We ran PET-OMat-S (machine-learned potential) on Sr2CoB2O6 (C2/m) (remark: without LO-TO splitting) and found that its top optical phonon is 1217 cm⁻¹.
We ran PET-OMAD-S (machine-learned potential) on Sn7S5Se2 (R-3m) (remark: without LO-TO splitting) and found that its top optical phonon is 213 cm⁻¹.
We ran DFT-PBEsol on TaRuRh2 (P4/mmm) (remark: without LO-TO splitting) and found that its top optical phonon is 222 cm⁻¹.
When Hf2ZrSe4Te2 (P3m1) (at p = 3 GPa) is calculated with r2SCAN+rVV10 (remark: without LO-TO splitting), the top optical phonon is 260 cm⁻¹.
When TiMoSSe3 (P3m1) (under biaxial strain of +0.8% in the (0001) plane) is calculated with GFN1-xTB (tight binding) (remark: doubtful: it relaxed to a cell whose proportions differ from the given one's by over 8%; without LO-TO splitting), the top optical phonon is 308 cm⁻¹.
When SrCaTe2 (P4/mmm) is calculated with r2SCAN+rVV10 (remark: without LO-TO splitting), the top optical phonon is 149 cm⁻¹.
When Cs3PuO4(OH)2·3H2O (C2/c) is calculated with DFT-r2SCAN (remark: without LO-TO splitting), the top optical phonon is 3715 cm⁻¹.
We ran PET-OMat-S (machine-learned potential) on TaNb3Pt2Si4 (Cm) (remark: without LO-TO splitting) and found that its top optical phonon is 501 cm⁻¹.
When Sr2AlBiO6 (I4/m) is calculated with DFT-PBEsol (remark: without LO-TO splitting), the top optical phonon is 702 cm⁻¹.
When IrNiCu4 (P4/mmm) is calculated with DFT-HSE06 (remark: without LO-TO splitting), the top optical phonon is 259 cm⁻¹.
When SrBi4S7 (Cm) is calculated with r2SCAN+rVV10 (remark: without LO-TO splitting), the top optical phonon is 291 cm⁻¹.
When TaAs (I4_1md) (under +1.5% shear between [001] and [110]) is calculated with DFT-r2SCAN (remark: without LO-TO splitting), the top optical phonon is 259 cm⁻¹. When unstrained TaAs (non-centrosymmetric body-centred tetragonal, I41md) is measured, the highest zone-centre phonon is 260.9 cm⁻¹ (single crystal, 300 K, polarized Raman scattering).